Reported measurements

By experiment, one obtains for Ba2P7Cl (P21/m, Z = 2, diffraction) a volume of the unit cell of 505.3 Å³.

By experiment, one obtains for Mg2Ni (P6222, 18 atoms per cell) a volume of the unit cell of 311 Å³.

By experiment, one obtains for TiAsRh (Pnma, 12 atoms per cell, diffraction) a volume of the unit cell of 178.6 Å³.

By experiment, one obtains for Y7C2I12N (P-1, 44 atoms per cell, diffraction) a volume of the unit cell of 1499 Å³.